Simulation summary

According to r2SCAN+rVV10 with HSE06 band edges, P vacancy in CdSnAsP (space group I212121) (in the growth that favours it most) has a formation energy with Fermi level in mid gap of 1.51 eV. At the HSE06 level, GaNbO<sub>4</sub> (gallium niobate) (space group Pnc2) shows a volume of 10.6 Å³ per atom. Experiment gives GaNbO4 (C2) a volume of 12.59 Å³/atom (diffraction). According to r2SCAN, C49-titanium disilicide (T/K = 600) has a median free path (heat carriers) of 15 nm, a median speed (heat carriers) of 3.8 km/s and a median lifetime (heat carriers) of 4.1 ps. According to HSE06, rhombohedral double perovskite Ba<sub>2</sub>BiO<sub>6</sub>Sb (ε<sub>biax</sub> = +0.5% in the (0001) plane) has a strain normal to the (0001) plane of -0.421 %.